Simulation summary

rhombohedral thallium bismuth ditelluride (R-3m, rhombohedral)
functional: PBEsol
calculated band gap: 0.18 eV

orthorhombic LaYOs4P4 (Cmmm, orthorhombic)
functional: r2SCAN
calculated band gap: 0.00 eV

stannic sulfide, free-standing 2D crystal, two monolayers stacked with a 180° twist, sulfur above tin
functional: LDA (VWN)
calculated band gap: 1.27 eV

CaAs2O6 (P-31m)
functional: WC
calculated band gap: 3.55 eV

rhombohedral dialuminum trisulfide (R-3c, rhombohedral)
functional: HSE06
calculated band gap: 3.38 eV
experimental value: Al2S3 (wurtzite): band gap = 4.1 eV (298 K)

cubic NiSi3P4 (P-43m, cubic)
functional: HSE06
calculated band gap: 1.05 eV

orthorhombic Zr2Zn3Ga3 (Fmmm, orthorhombic)
functional: r2SCAN
calculated band gap: 0.00 eV

orthorhombic GaTaTe4 (Cmc21, orthorhombic)
functional: HSE06+D3
calculated band gap: 0.00 eV

tetragonal Zn2GeSe4 (I-4, tetragonal)
functional: HSE06
calculated band gap: 2.05 eV

Sr2GaGeN (P21/m)
functional: HSE06
calculated band gap: 0.50 eV

rhombohedral strontium nitride chloride (R-3m, rhombohedral)
functional: MS2
calculated band gap: 2.05 eV

Hg3I (I41/amd), no spin
functional: r²SCAN+rVV10
calculated band gap: 0.00 eV

rhombohedral manganese monoselenide (R3m, rhombohedral)
functional: PBE
calculated band gap: 0.00 eV
experimental value: MnSe (NaCl type, Fm-3m): band gap = 2.5 eV

rhombohedral Sc3RhO6 (R3, rhombohedral)
functional: HSE06
calculated band gap: 3.86 eV

fluorite-type strontium dichloride (Fm-3m, cubic), uniaxial strain ∥ [111]: -4.5%
functional: PBEsol
calculated band gap: 5.30 eV
experimental value: unstrained SrCl2 (Fm-3m): band gap = 7.5 eV (Cl K and L2)

hexagonal Y3TiBi5 (P63/mcm, hexagonal)
functional: r²SCAN+rVV10
calculated band gap: 0.00 eV

tetragonal ZnInGaSe4 (I-4, tetragonal)
functional: HSE03
calculated band gap: 1.95 eV

tetragonal Li5Lu5Mg2O12 (I-4m2, tetragonal)
functional: r²SCANh
calculated band gap: 5.52 eV

hexagonal SiGe (P-6m2, hexagonal), uniaxial strain ∥ [11-20]: -1%
functional: GFN1-xTB (tight binding)
calculated band gap: 0.18 eV
experimental value: Si0.5Ge0.5 (alloy, amorphous): optical gap = 1.43 eV (film, hydrogenated a-Si,Ge:H, about 50 at.% Ge, magnetron sputtered, Tauc plot)

monoclinic BaIn2As2 (P2/m, monoclinic)
functional: HSE06
calculated band gap: 0.70 eV

common salt
functional: HSE06@PBE
calculated band gap: 6.49 eV
experimental value: optical gap = 7.9 eV (lowest absorption peak)

orthorhombic potassium metaplumbate (Cmc21, orthorhombic)
functional: HSE06
calculated band gap: 2.74 eV

rhombohedral K2PbBi3 (R-3m, rhombohedral)
functional: r2SCAN
calculated band gap: 0.00 eV

hexagonal BaSmO(BO3) (P-6m2, hexagonal)
functional: HSE06
remark: 4f levels left out
calculated band gap: 5.04 eV